First-principles data

In experiments on CaMnO3 (Pnma) at ambient pressure, the ordered moment is 2.6 μB (for Mn). DFT (PBE) gives cubic perovskite CaMnO$_{3}$ (at 2.5 GPa) a max. atomic spin moment m$_{s}$ of 2.622 Bohr magnetons.

r²SCAN+D4 predicts that LuCl3 (space group P63/mmc) has a net magnetization of 0.0 Bohr magnetons per atom.